r²SCAN+rVV10 run on BaCaSn3O8 [Cm] finished: calculated minimum direct energy gap = 3.255 eV
r²SCAN run on KZn2BO3Cl2 [R32] finished: calculated minimum direct energy gap = 4.763 eV
r²SCAN run on CuAlS2 [P-4m2] finished: calculated minimum direct energy gap = 1.993 eV [experiment: CuAlS2 (I-42d): band gap 3.45 eV]
evGW0@r²SCAN run on HgScAlSe2Te2 [C2], on the lattice of HgAlGaSe2Te2 finished: calculated minimum direct energy gap = 2.242 eV
PBEsol+D3(BJ)+SOC run on LiMgSb [P63mc] finished: calculated minimum direct energy gap = 1.155 eV
GW (G₀W₀@r²SCAN) run on Te2Se [P63mc], +3% uniaxial strain along [1-100], other dimensions held finished: calculated minimum direct energy gap = 0.803 eV
HSE run on SrMg2N2 [P-3m1], -1% biaxial strain in the (0001) plane finished: calculated minimum direct energy gap = 2.916 eV
optB88-vdW run on Mg2SSe [R-3m], -0.5% biaxial strain in the (0001) plane finished: calculated minimum direct energy gap = 2.761 eV
sX-LDA run on SnAt2, sheet, two layers, parallel, At over At finished: calculated minimum direct energy gap = 2.164 eV
rVV10 run on CuBSSe [I212121] finished: calculated minimum direct energy gap = 1.615 eV
HSE03 run on B4P2AsSb [Cm] finished: calculated minimum direct energy gap = 1.468 eV
AM05 run on Ag2ScInS4 [I-4], +1.2% shear strain between [001] and [100] finished: calculated minimum direct energy gap = 1.624 eV
TASK run on Pb4CdS3Se2 [I4mm] finished: calculated minimum direct energy gap = 1.628 eV
rSCAN run on HgPb2Cl4 [C2/m] finished: calculated minimum direct energy gap = 2.367 eV
B3LYP run on Ga5NP4 [Imm2], on the lattice of Al5NP4 finished: calculated minimum direct energy gap = 1.524 eV
B3PW91 run on SiGe7 [P-4m2] finished: calculated minimum direct energy gap = 1.439 eV
HSE06+D3 run on Bi2OS2 [P4/nmm], -3% biaxial strain in the (110) plane finished: calculated minimum direct energy gap = 1.062 eV, strain energy = 22.86 meV atom⁻¹, mean in-plane stress σ∥ (positive = tensile) = -5.948 GPa [experiment: Bi2OS2 (P4/nmm): optical gap 0.99 eV (from a Tauc plot that assumes a direct transition, at an unstated temperature, by diffuse reflectance, on a powder)]
HSE run on Cd2Hg2SSe3 [P3m1] finished: calculated minimum direct energy gap = 0.575 eV
DFT-LDA run on Hf2N2Te [Immm] finished: calculated minimum direct energy gap = 0.675 eV
r²SCAN run on A-type Sc2O3 finished: calculated minimum direct energy gap = 4.420 eV [experiment: Sc2O3 (bixbyite, Ia-3): band gap 6.3 eV]
HSE run on Ga4Al2AsSb5 [C2] finished: calculated minimum direct energy gap = 1.138 eV, hole effective mass (harmonic mean over directions) = 0.133 m_e
LDA+U run on CsAuHgTe2 [Cmme] finished: calculated minimum direct energy gap = 0.870 eV
HSE run on InAl2P3 [Pmn21], on the lattice of InAl2As3 finished: calculated minimum direct energy gap = 2.054 eV
OFR2 run on tetragonal AgInSe2, +1% biaxial strain in the (110) plane, other dimensions held (remark: doubtful: the gap is so narrow that the bands may be crossed or inverted) finished: calculated minimum direct energy gap = 0.081 eV [experiment: unstrained AgInSe2 (chalcopyrite, I-42d): band gap 1.2 eV (298 K)]